Calculated properties

Li4MgSeS2 in R-3m (temperature: 300, bands: hse06, carriers: holes, doping: 19) was studied in strained cells' levels (r2SCAN, without spin-orbit coupling), where its holes' deformation potential equals 3.3 eV.
Within HSE06 without dispersion (on r2SCAN+rVV10's structures), beta-vanadium(V) oxide (scheme: MBD-FI, parts: layers) is found to have an exfoliation energy in HSE06 without a dispersion term of -6.9 meV/Å².
ordered Mg0.5Zn0.5Se in R-3m (biaxially strained by +1% in the (0001) plane) was studied in PBEsol, where its volume equals 19.6 Å³ per atom.
Within GW (G0W0 from r2SCAN), TlRhSn2S6 in C2/m (start: r²SCAN) is found to have a calculated band gap of 1.91 eV.
Measurements on unstrained CdS (P63mc) find an electron mass of 0.21 m_e (average weighted mass). zinc blende cadmium sulphide in F-43m (biaxially strained by -0.75% in the (111) plane) was studied in PBE, where its mean electron effective mass equals 0.12 electron masses.
Within r2SCAN+rVV10, Na2SnBi in P4/mmm is found to have a least plasma energy over polarisations of 4.74 eV, a share of sunlight that a flat surface absorbs of 22 %, a plasmonic quality −ε1/ε2 at 633 nm of 5.75, a reflectance at 633 nm of 64 %, a transmittance of daylight through a film 10 nm thick of 64 % and a contrast of the reflectance between polarisations at 633 nm of 90 points.
As measured, Mg2Si (Fm-3m) has a smallest direct gap of 2.17 eV. Within GW (G0W0 from LDA), antifluorite magnesium silicide is found to have a calculated smallest direct gap of 2.314 eV.
In the lab, CdTe (cubic, F-43m) at ambient pressure shows an electron mass of 0.096 m_e. Within r²SCAN, cubic cadmium telluride (external pressure of 2 GPa) is found to have a mean electron effective mass of 0.10 electron masses.
Within derived from the RPA on formation and cohesion (on PBEsol's orbitals), Heusler MgNi2In in Fm-3m is found to have a formation energy per Mg atom by the RPA of -0.87 eV.
Within r²SCAN, Cs2CuO2 in Ibam is found to have a formation energy of -1.00 eV per atom.
tetragonal thallium monoselenide (temperature: 300, carriers: electrons, doping: 19) was studied in r²SCAN, where its mobility of electrons at 300 K by AMSET along the second-best axis equals 144 cm²/(V s), its conductivity with 10¹⁹ electrons per cm³ at 300 K by AMSET equals 434 S/cm and its electrons' deformation potential equals 0.9 eV.
NaLuTi2O6 in R3 was studied in HSE06, where its calculated band gap equals 5.36 eV.
Experimentally, ThTi2O6 (C2/m) has a highest zone-centre phonon of 765 cm⁻¹ (brannerite (monoclinic), ceramic, Raman spectroscopy). Within r2SCAN+rVV10, ThTi2O6 in C2/m is found to have a highest vibration at Γ, without the longitudinal shift of 769 cm⁻¹, a strongest Raman line between 700 and 1400 cm⁻¹ of 769 cm⁻¹, a scattering efficiency of the strongest Raman line between 700 and 1400 cm⁻¹ of 353.3 10⁻⁹ per cm and steradian, a scattering efficiency of all the Raman lines between 700 and 1400 cm⁻¹, longitudinal ones aside of 353.3 10⁻⁹ per cm and steradian and a share of the strongest Raman line between 700 and 1400 cm⁻¹ in the spectrum's area of 10 %.
Within r2SCAN+rVV10, Cs3AuSe in R3c is found to have a net magnetic moment of 0.00 μB per atom.
TiWO5 in Amm2 was studied in PET-OMAD-S (machine-learned potential), where its lowest optical phonon at the zone centre (negative if imaginary) equals -357.9 cm⁻¹.
CaCd(SeCN)4 in C2 was studied in r²SCAN, where its calculated band gap equals 2.95 eV.